At the r2SCAN+U and HSE06 level, orthorhombic FeO8RuSr4 in No. 65 shows a static dielectric constant κ of 23.

According to GGA-PBEsol, tetragonal AgC2K in No. 123 (remark: doubtful: it relaxed to a cell whose proportions differ from the given one's by over 8%) has a static dielectric constant κ of 6.

Measurements on Li3O4V (Pmn21) find a static permittivity of 6.65 (powder, microwave dielectric measurement). At the r²SCAN level, gamma-Li3O4V shows a static dielectric constant κ of 7.

According to r2SCAN+D3(BJ), rhombohedral B2BaGeO6 in No. 148 has a static dielectric constant κ of 10.